PET-MAD-S 1.6 (machine-learned potential) run on orthorhombic BaSi6N8O (Imm2, #44) finished: V/N = 11.9 Å^3/atom
r2SCAN+rVV10 run on orthorhombic SnAtCl (Pnma, #62), Sn-119 Mossbauer data finished: Sn isomer shift δ (vs. CaSnO3 or SnO2) = 3.83 mm/s, ΔEQ(Sn) = 0.67 mm/s, electric field gradient (EFG) Vzz at tin nuclei = -7.44 ×10²¹ V/m², quadrupole asymmetry parameter for tin = 0.72
r2SCAN+rVV10 with HSE06 band edges run on HgI2/HfS2 vdW heterojunction (remark: this method failed a lab check: barrier for holes) finished: VBO (HfS2 relative to HgI2) = -0.409 eV
r2SCAN + SOC run on γ-tantalum oxynitride finished: bandgap (r2SCAN, SOC included) = 2.63 eV [lab value: band gap 2.03 eV (powder, optical)]
r²SCAN run on monoclinic ordered Cd0.75Zn0.25Se0.75Te0.25 (Pm, #6), ε_biax = -2.4% in the (010) plane finished: computed energy band gap = 1.24 eV
r²SCAN run on Y2Ni4RhSi3 (P-4m2) finished: bare intraband plasma frequency ħω_p = 4.32 eV, minimum Drude plasma frequency over polarization directions = 2.66 eV, lowest bulk plasmon energy = 16.53 eV, plasmonic quality factor −ε1/ε2 at 633 nm = 0.21, opaque-surface solar absorptance α_sol = 39 %, fraction of daylight transmitted by a 10-nm-thick film = 29 %
r²SCAN run on orthorhombic Mg3TaRh4 (Pmmm, #47), (001) surface plane, Mg-terminated, with Rh beneath finished: work function φ = 4.04 eV
r²SCAN run on La5NS4 (R-3m) finished: real dielectric function ε1(633 nm) = -1.4, Im(ε) at 633 nm = 1.7